PET-OMAD-S (machine-learned potential) run on Ti4CN3 (space group P4/mmm) finished: lowest zone-center optical phonon frequency (negative if imaginary) = 190.3 cm-1
GGA-PBEsol run on Sr2ZnN2 (space group I4/mmm), at 10 GPa finished: lowest zone-center optical phonon frequency (negative if imaginary) = 104.0 cm-1, directionally averaged lattice thermal conductivity κ_L at 300 K = 13.66 W/(m K), lattice thermal conductivity perpendicular to the c axis at 300 K = 12.05 W/(m K), c-axis lattice thermal conductivity at 300 K = 16.88 W/(m K), average lattice thermal conductivity of the isotopically pure crystal at 300 K = 14.29 W/(m K)
GGA-PBEsol run on Mo₂Ta (space group P3̄m1) finished: lowest zone-center optical phonon frequency (negative if imaginary) = 166.6 cm-1, e-ph resistivity at 300 K (I ∥ ab) = 4.553 uOhm cm, phonon-induced electrical resistivity in the c direction at 300 K = 4.255 uOhm cm, electron-phonon coupling strength λ = 0.247, electronic mean free path at T = 300 K = 18.03 nm
LDA run on nickel disilicide (NiSi₂) (space group Fm3̄m), 8 GPa finished: lowest zone-center optical phonon frequency (negative if imaginary) = 342.4 cm-1
PET-OMat-S (machine-learned potential) run on Al2PAs (space group R-3m) finished: lowest zone-center optical phonon frequency (negative if imaginary) = 100.7 cm-1
SevenNet-0 (machine-learned potential) run on In₂CuAg (space group P3m1) finished: lowest zone-center optical phonon frequency (negative if imaginary) = 33.27 cm-1
r²SCAN run on tetragonal thallium indium selenide (space group I4/mcm) finished: lowest zone-center optical phonon frequency (negative if imaginary) = 13.73 cm-1
GGA-PBEsol run on TiZrN (space group Pmn2₁) finished: lowest zone-center optical phonon frequency (negative if imaginary) = 61.08 cm-1, electron-phonon coupling strength λ = 0.373, electronic mean free path at T = 300 K = 5.325 nm
PET-OMat-S (machine-learned potential) run on SnSrGe (space group P6̄m2) finished: lowest zone-center optical phonon frequency (negative if imaginary) = -38.96 cm-1
GGA-PBEsol run on CsCl-type LiAg (space group Pm-3m), +1% biaxial strain in the (110) plane finished: lowest zone-center optical phonon frequency (negative if imaginary) = 323.7 cm-1, electron-phonon coupling strength λ = 0.415, electronic mean free path at T = 300 K = 13.92 nm
GGA-PBEsol run on Sc₂Si (space group P6₃/mmc) finished: lowest zone-center optical phonon frequency (negative if imaginary) = 146.5 cm-1
GGA-PBEsol run on hcp magnesium metal (space group P6₃/mmc), (0001) plane strained biaxially by +0.5% finished: lowest zone-center optical phonon frequency (negative if imaginary) = 128.7 cm-1, e-ph resistivity at 300 K (I ∥ ab) = 4.089 uOhm cm, phonon-induced electrical resistivity in the c direction at 300 K = 3.562 uOhm cm, electron-phonon coupling strength λ = 0.248, electronic mean free path at T = 300 K = 25.75 nm; vs lab value: unstrained Mg (P63/mmc): resistivity 3.94 μΩ cm (single crystal, along c, 300 K), electron–phonon coupling constant 0.35; unstrained Mg (hexagonal, P63/mmc): resistivity 4.5 μΩ cm (single crystal, in the basal plane, 298 K)
PET-OMat-S (machine-learned potential) run on TaMoN2 (space group Pmm2) finished: lowest zone-center optical phonon frequency (negative if imaginary) = 172.3 cm-1
PET-OMat-S (machine-learned potential) run on PdPtSn2 (space group P-3m1) finished: lowest zone-center optical phonon frequency (negative if imaginary) = 90.31 cm-1
PET-OMAD-S (machine-learned potential) run on half-Heusler TiCoSb (space group F-43m), at 4 GPa finished: lowest zone-center optical phonon frequency (negative if imaginary) = 243.5 cm-1, directionally averaged lattice thermal conductivity κ_L at 300 K = 20.32 W/(m K), average lattice thermal conductivity of the isotopically pure crystal at 300 K = 20.70 W/(m K); vs lab value: TiCoSb (F-43m) at ambient pressure: thermal conductivity 25 W/(m K) (300 K)
GGA-PBEsol run on Na3As-type trisodium phosphide finished: lowest zone-center optical phonon frequency (negative if imaginary) = 85.73 cm-1